Calculated properties

trigonal Rh2Mn2MgP4 [No. 164] was studied in r2SCAN+rVV10, where its mean atomic volume equals 15.1 Å^3/atom. triclinic C11H9CeN2O7 [No. 2] was studied in r2SCAN+rVV10, where its mean atomic volume equals 10.5 Å^3/atom. Sc2ZnAl [P4/mmm] (+3% biaxial strain in the (110) plane) was studied in HSE06, where its mean atomic volume equals 19.9 Å^3/atom. Within LDA, cubic CoCaLiH6 [No. 216] ((110)-plane biaxial strain: +1%) is found to have a mean atomic volume of 8.1 Å^3/atom. YCu2AlGe [I4mm] was studied in r²SCAN, where its mean atomic volume equals 16.9 Å^3/atom. Within PET-MAD-S 1.6+D3(BJ) (machine-learned potential), C6H8B2O4 [P-1] (+2.4% biaxial strain in the (010) plane) is found to have a mean atomic volume of 9.0 Å^3/atom. Measurements on unstrained C6H8B2O4 (P-1) find a volume of 9.30 Å³/atom (293 K, diffraction). tetragonal Al6As5Sb [No. 115] was studied in GGA-PBEsol, where its mean atomic volume equals 23.9 Å^3/atom. Within PET-OMat-S+D3(BJ) (machine-learned potential), Sc2YAl2N5 [R3m] (+1.5% biaxial strain in the (0001) plane) is found to have a mean atomic volume of 10.9 Å^3/atom. rhombohedral ZnCo2RuSc4 [No. 166] was studied in r2SCAN+rVV10, where its mean atomic volume equals 15.9 Å^3/atom. Within r²SCAN, indium(III) antimonide-IV [No. 63] is found to have a mean atomic volume of 28.7 Å^3/atom. Experimentally, InSb (F-43m) has a volume of 34.12 Å³/atom (diffraction). Within r²SCAN, Ca2Mg2AsSe2Cl [Imm2] is found to have a mean atomic volume of 23.6 Å^3/atom. Within CAM-B3LYP, tetragonal Ga2TeSe4 [No. 87] is found to have a mean atomic volume of 28.8 Å^3/atom. Ba2S3 [I41md] was studied in vdW-DF-cx, where its mean atomic volume equals 27.7 Å^3/atom. tetragonal Al3CuNd [No. 107] was studied in r²SCAN, where its mean atomic volume equals 18.9 Å^3/atom. Within revTPSS, tetragonal Al8Cu4Dy [No. 139] is found to have a mean atomic volume of 14.9 Å^3/atom. orthorhombic Pd5CoGe3 [No. 38] was studied in r²SCAN, where its mean atomic volume equals 14.7 Å^3/atom. MnTh2N4 [I4/mmm] was studied in r²SCAN, where its mean atomic volume equals 12.9 Å^3/atom. monoclinic CeBa2NaSe4 [No. 10] was studied in r2SCAN+rVV10, where its mean atomic volume equals 31.5 Å^3/atom. Within GGA-PBEsol, rhombohedral lead hafnium oxide [No. 167] is found to have a mean atomic volume of 13.8 Å^3/atom. Measurements on PbHfO3 (Pbam) find a volume of 13.97 Å³/atom (diffraction). Within r²SCAN, tetragonal PdZrSc2O [No. 123] is found to have a mean atomic volume of 16.5 Å^3/atom. Within r2SCAN+rVV10, Hg4SiO4 [P42/mmc] is found to have a mean atomic volume of 19.1 Å^3/atom. monoclinic PuRbCsO3 [No. 15] was studied in r²SCAN, where its mean atomic volume equals 24.2 Å^3/atom. Within r²SCAN, tetragonal Sn3CdS4 [No. 123] is found to have a mean atomic volume of 23.6 Å^3/atom. Within WC, SrPbCu4O4 [I-4m2] is found to have a mean atomic volume of 14.5 Å^3/atom.